Simulation summary

* MoSi2P2Te2 [P-6m2]: r2SCAN+rVV10 with independent particles and HSE06's gap, where absorption reaches 1 per μm (remark: by direct transitions alone, 0.72 eV above the indirect gap) E(α = 1 μm⁻¹) 1.55 eV
* rutile MgF2, under 9 GPa pressure: PBEsol (remark: without LO-TO splitting) highest phonon wavenumber at q = 0 (without LO–TO splitting) 567 cm⁻¹; vs lab value: MgF2 (rutile, P42/mnm) at ambient pressure: highest zone-centre phonon = 511.2 cm⁻¹ (single crystal, 300 K, Raman spectroscopy)
* InSbBr6 [C2]: HSE06 computed VBM–CBM gap 2.94 eV
* AlB2-type MgB2, under 20 GPa pressure: PBEsol minimum optical phonon frequency ω_min at the Γ point (imaginary modes negative) 411.3 cm⁻¹, 300 K electron mean free path 27.08 nm